DFT results

| Formula | Space group | Case | observed | Theory | Theoretical energy band gap [eV] |
|---|---|---|---|---|---|
| trigonal PdCu | No. 156 | in the RhPd lattice | unstrained PdCu (Pm-3m): band gap 0 eV (metallic, no gap) | LDA | 0.00 |
| 27H-SiC | No. 156 | +0.5% uniaxial deformation along [11-20] | unstrained SiC (6H, P63mc): band gap 3.02 eV (indirect) | DD-RSH-CAM | 3.00 |
| Sb2S | Pmmn | - | - | HSE06 | 0.00 |
| zircon-type CrSmO4 | - | - | - | PBEsol+SOC | 0.00 |
| tetragonal AgPd2Ti2 | No. 127 | (100) surface plane, 3.7 Å thin film | - | r2SCAN | 0.00 |
| monoclinic NpTl2NaCl8 | No. 10 | - | - | r²SCAN+rVV10 | 0.00 |
| tetragonal GdLiOSe | No. 129 | - | - | HSE06 | 3.54 |
| CsCl-type RbI | - | - | RbI (NaCl structure, Fm-3m): band gap 6.15 eV | r²SCAN+rVV10 | 4.19 |